First-principles data

Within r²SCAN+rVV10, LiBaPuTe3 [Cmcm] is found to have a volume of 33.1 Å³ per atom.
Co3FeAl4 [P4/mmm, tetragonal] was studied in PBEsol, where its volume equals 11.3 Å³ per atom.
Within vdW-DF-cx, Pb2S3 [R-3m, rhombohedral] is found to have a volume of 24.0 Å³ per atom.
Within MACE-MPA-0 (machine-learned potential), wilkmanite (Ni3Se4) [C2/m] is found to have a volume of 17.0 Å³ per atom. When Ni3Se4 (C2/m) is measured, the volume is 16.79 Å³/atom (diffraction).
Within LDA, D022 ZrAl3 is found to have a volume of 16.9 Å³ per atom.
EuCd2P2 [P-3m1, trigonal] was studied in r2SCAN, where its volume equals 23.1 Å³ per atom.
Na3Sc3RhO8 [R-3m, rhombohedral] was studied in r2SCAN, where its volume equals 12.2 Å³ per atom.
Within r2SCAN, Li2Ni3Co3TiO9 [P31m, trigonal] is found to have a volume of 9.0 Å³ per atom.
K2Tl2MnO6 [C2/m] was studied in r2SCAN, where its volume equals 15.4 Å³ per atom.
VN [P6_3/mmc, hexagonal] was studied in r2SCAN, where its volume equals 8.8 Å³ per atom. Measurements on VN (Fm-3m) find a volume of 8.77 Å³/atom (diffraction).
Within r2SCAN, Pd6ZnSb [P4/mmm, tetragonal] is found to have a volume of 15.4 Å³ per atom.
Within HSE06, InGa5As6 [P3m1, trigonal] is found to have a volume of 23.8 Å³ per atom.
Within r²SCAN+rVV10, InAl2Cl8 [C2/m, monoclinic] is found to have a volume of 27.5 Å³ per atom.
Within r2SCAN, Ag2ZnSnS4 [I-4] is found to have a volume of 23.0 Å³ per atom.
Mg4VO5 [I4/m, tetragonal] was studied in r2SCAN, where its volume equals 9.5 Å³ per atom.
TaVWRu [P4mm, tetragonal] (-3% uniaxial deformation along [110]) was studied in MS0, where its volume equals 14.8 Å³ per atom.
Within r2SCAN, CoBi2O6 [P-31m, trigonal] is found to have a volume of 12.6 Å³ per atom.
Within r2SCAN, Ca3Ge [Cmcm, orthorhombic] is found to have a volume of 32.9 Å³ per atom.
Within r²SCAN+rVV10, a random alloy of CdMgSe (Cd content 11.4%) [F-43m, cubic] is found to have a volume of 26.3 Å³ per atom.
LaBiAl2O6 [R3, rhombohedral] was studied in r²SCAN+D3(BJ)-ATM, where its volume equals 10.9 Å³ per atom.
wurtzite CdTe was studied in bond-order (force field), where its volume equals 34.1 Å³ per atom. Experiment gives CdTe (F-43m) a volume of 34.01 Å³/atom (diffraction).
Within r2SCAN, BaCoGe2 [Cmcm, orthorhombic] is found to have a volume of 22.4 Å³ per atom.
C10H18P2Sn [C2/c, monoclinic] was studied in r²SCAN+rVV10, where its volume equals 9.8 Å³ per atom.
Within HSE06, Re4S4Te3Se [R3m] (+0.5% biaxial strain in the (0001) plane) is found to have a volume of 20.7 Å³ per atom.
Within rVV10, Sn2Pb2SeTe3 [R3m, rhombohedral] is found to have a volume of 33.4 Å³ per atom.
Within r²SCAN+rVV10, SrLaRh [P3m1] is found to have a volume of 34.7 Å³ per atom.
Within r²SCAN+rVV10, PbGa4O8 [C2/m, monoclinic] is found to have a volume of 11.8 Å³ per atom.
Within r2SCAN, MgZn3Se4 [I-42m, tetragonal] is found to have a volume of 23.6 Å³ per atom.
Within SevenNet-0 (machine-learned potential), chalcopyrite ZnGeP2 [I-42d] (+0.5% biaxial strain in the (110) plane) is found to have a volume of 20.6 Å³ per atom. Experimentally, unstrained ZnGeP2 (I-42d) has a volume of 20.05 Å³/atom (diffraction).
Within r2SCAN, Pt3In2 [P6_3/mmc, hexagonal] is found to have a volume of 18.9 Å³ per atom.
CoPt3O6 [Cmmm, orthorhombic] was studied in r2SCAN, where its volume equals 11.1 Å³ per atom.
BiSBr [P2_1/m, monoclinic] was studied in optB88-vdW, where its volume equals 30.8 Å³ per atom. In experiments on BiSBr (Pnma), the volume is 26.00 Å³/atom (diffraction).